Calculated properties

According to r2SCAN+U, Rb5LiNiSi2O8 (C2/c, No. 15) has a bulk modulus of 38 GPa.
According to r²SCAN, BaMg11Pd (C2/m, No. 12) has a colour CIELAB (L*) of 90, a colour CIELAB (a*) of 0.00, a colour CIELAB (b*) of 1 and a colour CIELAB (C*) of 1.
According to r²SCAN, Ti4Ta2C3S3 (C2/c, No. 15) has an electrons per atom (filled shells, S 3p) of 4.6 and a band centre from the Fermi level (filled shells, S 3p) of -5.59 eV.
At the r2SCAN with HSE06 band edges level, the point defect V_S in Ag2MgGeS4 (I-4, No. 82) (growth conditions most conducive to defect formation) (remark: further charges may be stable) shows a formation energy with Fermi level in mid gap of 1.83 eV.
At the r2SCAN+rVV10 level, Cs4Re6Se13 (C2/c, No. 15) shows a distance to the next valence band of 0.13 eV.
According to r2SCAN+SOC, hole transport in m-MgB12C2 has a Seebeck coefficient at 300 K (doping 1e+18 per cm³) of 582 μV/K, a Seebeck coefficient at 300 K (doping 1e+19 per cm³) of 385 μV/K, a Seebeck coefficient at 300 K (doping 1e+20 per cm³) of 198 μV/K and a Seebeck coefficient at 300 K (doping 1e+21 per cm³) of 75 μV/K.
According to r²SCAN, Ti3Ni4Ga2 (P-3m1, No. 164) has a mean interband ε2 from 800 to 2500 nm of 40.
At the PBE0 level, calcite-type FeBO3 shows a lattice constant a of 4.618 Å and a lattice constant c of 14.525 Å. Measurements on FeBO3 (R-3c) find a = 4.626, c = 14.493 Å (rhombohedral calcite structure, single crystal).
At the r²SCAN level, Nd(HCO2)3 (R3m, No. 160) shows an electron density of states mass of 2.1 m_e, an effective density of conduction states at 300 K of 7.7e+19 per cm³, a distance to the next conduction band of 0.00 eV, a hole mass of 2.3 m_e, a hole density of states mass of 17 m_e and an effective density of valence states at 300 K of 1.8e+21 per cm³.
According to r²SCAN, the (100) surface of CaPtO3 (Cmcm) (ending in CaPtO3 over CaPtO3) has a work function of 4.8 eV.
According to r²SCAN, CsV3O6(SeO3)2 (P6_3, No. 173) has a mean Bader basin volume (Cs) of 34.1 Å³, a mean Bader basin volume (V) of 6.5 Å³, a mean Bader basin volume (Se) of 16.0 Å³ and a mean Bader basin volume (O) of 14.2 Å³.
At the r²SCAN level, La(SH)3 (P6_3/m, No. 176) shows a nearest neighbours (H–S) of 1.34 Å and a nearest neighbours (La–S) of 3.04 Å.
According to r²SCAN, CaLa3Zn2 (P4/mmm, No. 123) has a states at the Fermi level of 0.66 per eV per atom.
At the GGA-PBEsol level, CaGa2SiN4 (I-42m, No. 121) shows a mean electronic relative permittivity of 5.852, a long-wavelength refractive index (mean over directions) of 2.419 and a birefringence (extraordinary less ordinary index) of -0.045.
At the r²SCAN level, YNbN2 (P6_3/mmc, No. 194) (T = 600 K) shows a lattice thermal conductivity (a) of 39 W/(m K), a lattice thermal conductivity (b) of 39 W/(m K) and a lattice thermal conductivity (c) of 24 W/(m K).
According to r²SCAN, Sr2Pd4AgSn3 (P-4m2, No. 115) has a states at the Fermi level of 0.46 per eV per atom.